trigonal CuNb₂CS₂ in P3m1, trigonal / DFT-r2SCAN / bulk modulus: 164 GPa
orthorhombic YFeB₂ in Pnma, orthorhombic / DFT-r2SCAN / bulk modulus: 134 GPa
Ge / PBE0 / bulk modulus: 74 GPa [experiment: bulk modulus = 74.9 GPa (diamond, 0 K)]
tetragonal Ba₂SrSi₄ in P4₂/mnm, tetragonal / DFT-r2SCAN / bulk modulus: 37 GPa
cubic NbFeCoZn in F4̄3m, cubic / DFT-r2SCAN / bulk modulus: 157 GPa
Y6Cu2ZnAg3 in I4mm / DFT-r2SCAN / bulk modulus: 71 GPa
TaMnPt6 in P4/mmm / DFT-r2SCAN / bulk modulus: 249 GPa
monoclinic Co₅Ni in C2/m, monoclinic / DFT-r2SCAN / bulk modulus: 209 GPa
tetragonal Mg₆InSn in P4/mmm, tetragonal / DFT-r2SCAN / bulk modulus: 46 GPa
monoclinic LiGeO₂F in C2/m, monoclinic / r2SCAN+rVV10 / bulk modulus: 106 GPa
orthorhombic FeSN in Pmn2₁, orthorhombic / DFT-PBEsol / bulk modulus: 236 GPa
Nb₂CAs MAX phase in P6₃/mmc, hexagonal / vdW-DF2 / bulk modulus: 167 GPa [experiment: bulk modulus = 224 GPa (295 K, synchrotron X-ray diffraction in a diamond anvil cell to 41 GPa)]
trigonal HgBiAs in P3m1, trigonal / r2SCAN+rVV10 / bulk modulus: 30 GPa
cubic Ca₄Mg₄Fe₃H₂₂ in P4̄3m, cubic / DFT-r2SCAN / bulk modulus: 66 GPa
AlTi2O5 in C2/m / DFT-r2SCAN / bulk modulus: 203 GPa
tetragonal Ru₂Ni₄Al₃Ge₃ in I4/mmm, tetragonal / DFT-PBEsol / bulk modulus: 184 GPa
Cr9C7N2 in Immm / DFT-r2SCAN / bulk modulus: 257 GPa
tetragonal Cs₂NiF₅ in P4/mmm, tetragonal / MACE-MPA-0+D3(BJ) (machine-learned potential) (remark: doubtful: it relaxed to a cell whose proportions differ from the given one's by over 8%) / bulk modulus: 25 GPa
rhombohedral Ca₃LaNi₈ in R3m, rhombohedral / DFT-r2SCAN / bulk modulus: 101 GPa
CrP2O7 in P21 / r2SCAN+U / bulk modulus: 70 GPa
tetragonal LiCa₂ in P4/nmm, tetragonal / DFT-r2SCAN / bulk modulus: 17 GPa
tetragonal TiNiCu in I4mm, tetragonal / DFT-r2SCAN / bulk modulus: 175 GPa
Li2MgGeTe4 in I-4 / DFT-PBEsol / bulk modulus: 26 GPa
Ta3Au2 in I4/mmm / SevenNet-l3i5 (machine-learned potential) / bulk modulus: 183 GPa
tetragonal ZrPdSb₂ in P4/nmm, tetragonal / DFT-r2SCAN / bulk modulus: 106 GPa
tetragonal ThSn₂N in P4/nmm, tetragonal / r2SCAN+rVV10 / bulk modulus: 79 GPa
hexagonal Sc₁₀Sn₃Sb₃ in P6̄2m, hexagonal / DFT-r2SCAN / bulk modulus: 79 GPa
monoclinic RbVF₄·2H₂O in C2/c, monoclinic / r2SCAN+U / bulk modulus: 25 GPa
rhombohedral YSiO in R3̄m, rhombohedral / DFT-r2SCAN / bulk modulus: 113 GPa
rhombohedral B₃O₃N in R32, rhombohedral / DFT-r2SCAN / bulk modulus: 102 GPa
monoclinic KSbI₄ in C2/m, monoclinic / SevenNet-0+D3(BJ) (machine-learned potential) / bulk modulus: 13 GPa
tetragonal Ba₂ZrTiN₄ in P4mm, tetragonal / PET-MAD-S 1.6 (machine-learned potential) / bulk modulus: 104 GPa